[r2SCAN] La₄O₅ (lanthanum oxide) (space group P3̄m1): maximum local moment m_max = 0.43 Bohr magnetons, spontaneous magnetization = 0.00 T, unsigned degree of spin polarisation at E_F = 0.00 %, min(E_non-FM) − E_FM = -21 meV per magnetic atom
[r2SCAN] antiperovskite Fe₃RhN: maximum local moment m_max = 2.74 Bohr magnetons, spontaneous magnetization = 1.99 T, unsigned degree of spin polarisation at E_F = 78 %, min(E_non-FM) − E_FM = 112 meV per magnetic atom [expt.: net moment = 1.66 μB/atom (from the saturation magnetisation)]
[r2SCAN] VO (space group Pmmn): maximum local moment m_max = 2.05 Bohr magnetons, spontaneous magnetization = 0.00 T, min(E_non-FM) − E_FM = -455 meV per magnetic atom
[r²SCAN+U+rVV10] RbMnZrF₇ (rubidium manganese zirconium fluoride) (space group C2/m) (remark: the magnetic order is undecided): maximum local moment m_max = 4.29 Bohr magnetons, spontaneous magnetization = 0.00 T, min(E_non-FM) − E_FM = -0.5 meV per magnetic atom
[r2SCAN] La₃Ga₃Mo₂O₁₂ (lanthanum gallium molybdenum oxide) (space group Ia3̄d): maximum local moment m_max = 1.70 Bohr magnetons, spontaneous magnetization = 0.00 T, min(E_non-FM) − E_FM = -8 meV per magnetic atom
[r2SCAN] Mn₅Hg intermetallic (space group C2/m): maximum local moment m_max = 4.02 Bohr magnetons, spontaneous magnetization = 0.00 T, unsigned degree of spin polarisation at E_F = 0.00 %, min(E_non-FM) − E_FM = -152 meV per magnetic atom
[r2SCAN] RbBa₂IrO₆ (rubidium barium iridium oxide) (space group P2₁/c) (remark: the magnetic order is undecided): maximum local moment m_max = 0.77 Bohr magnetons, spontaneous magnetization = 0.14 T, unsigned degree of spin polarisation at E_F = 100 %, min(E_non-FM) − E_FM = -2 meV per magnetic atom
[PBE0] alpha-NaFeO₂: maximum local moment m_max = 4.06 Bohr magnetons, spontaneous magnetization = 1.38 T [expt.: saturation moment per atom = 1.25 μB (in a saturating field, pulsed-field magnetization to 25 T); NaFeO2 (β, Pna21): ordered moment = 4.2 μB (for Fe, 290 K)]
[r²SCAN+U] CuInF6 (space group R-3): maximum local moment m_max = 1.25 Bohr magnetons, spontaneous magnetization = 0.00 T, min(E_non-FM) − E_FM = -3 meV per magnetic atom
[revTPSS] CaFe₂Si₂ (calcium iron silicide) (space group I4/mmm): maximum local moment m_max = 1.07 Bohr magnetons, spontaneous magnetization = 0.32 T, unsigned degree of spin polarisation at E_F = 53 %, min(E_non-FM) − E_FM = 11 meV per magnetic atom
[r²SCAN+U] NiGeWO₆ (space group P1) (remark: the magnetic order is undecided): maximum local moment m_max = 1.69 Bohr magnetons, spontaneous magnetization = 0.22 T, min(E_non-FM) − E_FM = 0.0 meV per magnetic atom
[r²SCAN+rVV10] USbTe (space group P4/nmm) (remark: the magnetic order is undecided): maximum local moment m_max = 2.62 Bohr magnetons, spontaneous magnetization = 0.37 T, unsigned degree of spin polarisation at E_F = 77 %, min(E_non-FM) − E_FM = 3 meV per magnetic atom [expt.: ordered moment = 1.93 μB (tetragonal P4/nmm, single crystal, for U, magnetization), saturation moment per atom = 0.6433 μB (2 K, vibrating-sample magnetometry)]
[r2SCAN] GdAg7V8O8F32 (space group P1) (remark: the magnetic order is undecided): maximum local moment m_max = 6.86 Bohr magnetons, spontaneous magnetization = 0.15 T, min(E_non-FM) − E_FM = 0.0 meV per magnetic atom
[r2SCAN] TiV₅Si₂ (titanium vanadium silicide) (space group P4̄m2) (remark: the magnetic order is undecided): maximum local moment m_max = 0.28 Bohr magnetons, spontaneous magnetization = 0.24 T, unsigned degree of spin polarisation at E_F = 15 %, min(E_non-FM) − E_FM = 1 meV per magnetic atom
[r2SCAN] Mo₃N₄ (molybdenum nitride) (space group P3̄1m): maximum local moment m_max = 1.09 Bohr magnetons, spontaneous magnetization = 0.00 T, unsigned degree of spin polarisation at E_F = 0.00 %, min(E_non-FM) − E_FM = -110 meV per magnetic atom
[r²SCAN+U] ZnV₃O₇ (zinc vanadium oxide) (space group Pnma): maximum local moment m_max = 0.73 Bohr magnetons, spontaneous magnetization = 0.26 T, min(E_non-FM) − E_FM = 1 meV per magnetic atom
[r2SCAN] ScFe4B (space group P6/mmm): maximum local moment m_max = 2.77 Bohr magnetons, spontaneous magnetization = 1.30 T, unsigned degree of spin polarisation at E_F = 10 %, min(E_non-FM) − E_FM = 32 meV per magnetic atom
[r²SCAN+U] YFe₂O₅ (yttrium iron oxide) (space group Pmmn): maximum local moment m_max = 3.54 Bohr magnetons, spontaneous magnetization = 0.00 T, min(E_non-FM) − E_FM = -9 meV per magnetic atom
[r²SCAN+U] Ca₂Fe₁₀O₁₇ (calcium iron oxide) (space group P321): maximum local moment m_max = 3.94 Bohr magnetons, spontaneous magnetization = 0.00 T, min(E_non-FM) − E_FM = -211 meV per magnetic atom
[r2SCAN] Cu₃ZrO₅ (copper zirconium oxide) (space group P2₁): maximum local moment m_max = 0.58 Bohr magnetons, spontaneous magnetization = 0.00 T, min(E_non-FM) − E_FM = -62 meV per magnetic atom
[r2SCAN] NbMnFeCo (space group F-43m): maximum local moment m_max = 3.31 Bohr magnetons, spontaneous magnetization = 1.15 T, unsigned degree of spin polarisation at E_F = 59 %, min(E_non-FM) − E_FM = 58 meV per magnetic atom
[HSE06] CuRuO₄ (copper ruthenium oxide) (space group Cmmm): maximum local moment m_max = 0.73 Bohr magnetons, spontaneous magnetization = 0.00 T, min(E_non-FM) − E_FM = -11 meV per magnetic atom
[r2SCAN] Mn₃Cu₃GaGe (manganese copper gallium germanide) (space group Amm2): maximum local moment m_max = 3.64 Bohr magnetons, spontaneous magnetization = 0.00 T, unsigned degree of spin polarisation at E_F = 0.00 %, min(E_non-FM) − E_FM = -66 meV per magnetic atom
[r²SCAN+U] Ni₃PdPt₂O₉ (nickel palladium platinum oxide) (space group P3̄): maximum local moment m_max = 1.66 Bohr magnetons, spontaneous magnetization = 0.00 T, min(E_non-FM) − E_FM = -4 meV per magnetic atom